{"formula": "Al2BaCu", "sg": "Cmcm", "xc": "r2SCAN", "absolute value of eQV_zz/h at the copper nucleus [MHz]": 11.1, "frequency of the uppermost Cu NQR line [MHz]": 6.25, "Al-site Vzz [×10²¹ V/m²]": 1.78, "EFG asymmetry (Al)": 0.38, "absolute value of eQV_zz/h at the aluminum nucleus [MHz]": 6.30, "frequency of the uppermost Al NQR line [MHz]": 1.84}
{"formula": "V6MoAl", "sg": "Amm2", "xc": "r2SCAN", "wavelength of the reflectance dip [nm]": 520, "reflectance at the dip minimum [%]": 52}
{"formula": "Al4Co3Rh", "sg": "P4/mmm", "case": "Ni_Rh, site fraction 1/4", "xc": "PBEsol+SOC", "mean density of states in a window of roughly ±0.4 eV centred on EF [states/eV per atom]": 0.489, "total magnetic moment per cell [Bohr magnetons]": 1.153, "maximum atom-resolved spin moment [Bohr magnetons]": 0.200, "largest absolute orbital contribution to an atom's magnetic moment [Bohr magnetons]": 0.010}
{"formula": "Sc2Se3", "sg": "P21/m", "xc": "HSE06", "V/N [Å^3/atom]": 24.8}
{"formula": "CaH6LaNa", "sg": "P3", "xc": "r2SCAN", "V/N [Å^3/atom]": 12.7}
{"formula": "BiScSe3", "sg": "R3m", "xc": "r²SCAN+rVV10 shifted to the HSE06 gap", "real part of the refractive index at 589 nm with the electric field perpendicular to c": 4.31, "refractive index at 589 nm for light polarized along c": 3.93}
{"formula": "MnRhP", "sg": "P-62m", "xc": "SevenNet-l3i5 (machine-learned potential)", "compression modulus [GPa]": 197, "experimental value": "bulk modulus 213.5 GPa (high-pressure X-ray diffraction)"}
{"formula": "Au2MgPd8", "sg": "C2/m", "xc": "r2SCAN", "D(EF) [per eV per atom]": 0.98}
{"formula": "Ag2HgS3SiTe", "sg": "Cm", "xc": "r2SCAN", "V/N [Å^3/atom]": 24.3}
{"formula": "CClN", "sg": "Pmmn", "case": "under 1.5 GPa", "xc": "PET-OMAD-S+D3(BJ) (machine-learned potential)", "lowest zone-centre optic mode frequency (negative when imaginary) [cm^-1]": 87.41}
{"formula": "V2O5", "sg": "C2/m", "xc": "PBEsol", "calculated lowest direct bandgap [eV]": 1.161, "experimental value": "V2O5 (Pmmn): smallest direct gap 2.3 eV (powder, diffuse reflectance)"}
{"formula": "As2Pd8Sn", "sg": "C2/m", "xc": "r2SCAN", "width of the hyperbolic region [eV]": 0.00, "mean imaginary part of the interband dielectric function from 800 to 2500 nm": 33}
{"formula": "GdTe2Tl", "sg": "R-3m", "xc": "r²SCAN+rVV10", "hole effective mass mh* in the (001) plane [m₀]": 0.32, "hole effective mass along [001] [m₀]": 0.20}
{"formula": "Cs2Cu2CdBr6", "sg": "C2/m", "xc": "r²SCAN+rVV10 shifted to the HSE06 gap", "n(589 nm) nearly ⊥ ab": 2.05, "real part of the refractive index for E ∥ b at 589 nm": 2.21, "n(589 nm) at 5° from the a axis": 2.25}
{"formula": "Ba4LaMg5", "sg": "P4/mmm", "case": "H_i^{0}, 40-atom simulation cell", "xc": "r2SCAN", "largest displacement of a host atom [Å]": 0.077}
{"formula": "CoNiPtRh", "sg": "I-4m2", "xc": "r2SCAN", "V/N [Å^3/atom]": 12.9}
{"formula": "TiNbWCu", "sg": "Pmmm", "xc": "TM", "mean density of states in a window of roughly ±0.2 eV centred on EF [states/eV per atom]": 0.865, "mean Fermi velocity ⟨vF⟩ [10⁵ m/s]": 3.631}
{"formula": "Fr3GaO3", "sg": "C2/m", "xc": "r²SCAN+rVV10", "energy above the convex hull [meV atom⁻¹]": 0.0, "ρ [g/cm^3]": 7.62, "formation energy per atom including spin-orbit coupling [eV atom⁻¹]": -1.697}
{"formula": "ZrSnSe2Te2", "sg": "P2/m", "xc": "r²SCAN+rVV10", "V/N [Å^3/atom]": 29.7}
{"formula": "Ru3W", "sg": "P-6m2", "xc": "PBEsol+DMFT at 600 K with a fixed double counting", "spectral weight on magnetic ions normalised to the total at the poorer edge of the DMFT energy gap, assigned 0 if there is no gap or a broad band sets it [%]": 0.00}
{"formula": "D022 Ga3Nb", "xc": "r²SCAN+SOC", "remark": "The undoped crystal's own electrons and holes change the coefficient by 10 μV/K or more up to 10²¹ per cm³ at 300 K, up to 10²¹ at 600 K and up to 10²¹ at 900 K, and the second set's often at heavier doping and lower temperature too. Those values, of which some even have their sign reversed, hang on the overlap, and on giving electrons and holes the same relaxation time. HSE06 gives these bands no gap", "thermopower S (undoped, T = 300 K) [μV/K]": -4, "thermopower S (undoped, T = 600 K) [μV/K]": 3, "thermopower S (undoped, T = 900 K) [μV/K]": 7}
{"formula": "AlAsHgSe", "sg": "R3m", "xc": "r2SCAN", "V/N [Å^3/atom]": 25.7}
{"formula": "B12H12Pb", "sg": "P31c", "xc": "r²SCAN shifted to the HSE06 gap", "real part of the refractive index at 589 nm with the electric field perpendicular to c": 1.98, "refractive index at 589 nm for light polarized along c": 2.00}
{"formula": "Al6LiSi", "sg": "R-3m", "case": "(20-25) surface plane", "xc": "r²SCAN+rVV10", "WF [eV]": 4.05}
{"formula": "Ti5VCo4", "sg": "P4/mmm", "xc": "r2SCAN", "remark": "metallic, and in good metals electrons carry most of the heat", "ratio of bulk modulus to shear modulus": 2.00, "P-wave velocity VP [km/s]": 6.19, "vt [km/s]": 3.39, "average speed of sound [km/s]": 3.78, "Debye temperature [K]": 470, "κ_min [W/(m·K)]": 1.3}
{"formula": "Na2BeGeP2", "sg": "P3m1", "xc": "LDA", "elastic stiffness constant C13 [GPa]": 15.00, "elastic stiffness constant C33 [GPa]": 68.14, "elastic stiffness constant C44 [GPa]": 9.04, "median energy of optical transitions [eV]": 3.520, "Poisson's ratio (Voigt–Reuss–Hill average)": 0.280}
{"formula": "Cl2Sr2Te5", "sg": "P2_1/c", "xc": "rev-vdW-DF2", "net magnetic moment μ [μB/atom]": 0.00}
{"formula": "Co2Sc7Te2", "sg": "Imm2", "case": "(011) surface plane", "xc": "r2SCAN", "remark": "on the second side of (011), next to Sc", "r2SCAN H2* dissociation barrier [eV]": 0.10, "energy barrier for dissociating gaseous H2 on the surface (r²SCAN) [eV]": 0.001, "ETS(H2 dissociation, r²SCAN) [eV]": 0.00}
{"formula": "Ba3Ir2NbO9", "sg": "P6_3/mmc", "xc": "r2SCAN", "elastic shear modulus [GPa]": 67.0, "Young's modulus [GPa]": 176, "negative ratio of transverse to axial strain": 0.31, "ρ [g/cm^3]": 8.33, "bulk modulus [GPa]": 155, "universal elastic anisotropy (AU)": 0.07}
{"formula": "stannite-type Cu2GeS4Zn", "xc": "a photodiode's simulation (drift-diffusion, with HSE06's gap and carriers and r²SCAN's spectrum)", "remark": "for evenly absorbed light, since the calculation absorbs none", "bandwidth (BW) as a photodiode [GHz]": 7.63, "photodiode saturation current density [A/cm²]": 1183.1}
{"formula": "C12H16INO2S", "sg": "P21", "xc": "r²SCAN+rVV10", "mean net atomic charge of C from Bader analysis [e]": 0.01, "mean net atomic charge of H from Bader analysis [e]": 0.05, "mean net atomic charge of O from Bader analysis [e]": -1.39, "mean net atomic charge of N from Bader analysis [e]": -1.35, "mean net atomic charge of S from Bader analysis [e]": 3.18, "mean net atomic charge of I from Bader analysis [e]": -0.01}
{"formula": "CsAgZrTe2S", "sg": "P21/m", "case": "(11-1) surface", "xc": "r²SCAN+rVV10", "surface energy [J/m²]": 0.44}